## VRhPt2 (Amm2)
r²SCAN results
V/N: 14.3 Å^3/atom

## TaPd9Ga2 (I4/mmm, no. 139), ordering with I4/mmm symmetry, 56% of pairs unlike
PBEsol results
V/N: 14.6 Å^3/atom

## CuGeAsS (R3m, no. 160)
PBEsol results
V/N: 19.8 Å^3/atom

## rock-salt InAs (Fm-3m)
HSE06 results
V/N: 22.9 Å^3/atom
experiment: InAs (F-43m): volume 27.79 Å³/atom (diffraction)

## trirutile MgSb2O6
r²SCAN results
V/N: 11.2 Å^3/atom
experiment: volume 10.97 Å³/atom (diffraction)

## CaAg2Ge2 (I4/mmm, no. 139)
TM results
V/N: 19.8 Å^3/atom
experiment: volume 20.49 Å³/atom (diffraction)

## FeRh3Be16Al4 (P3m1)
r²SCAN results
V/N: 9.3 Å^3/atom

## CaWO4 (I41/a)
optB88-vdW results
V/N: 13.2 Å^3/atom
experiment: volume 13.04 Å³/atom (298 K, diffraction)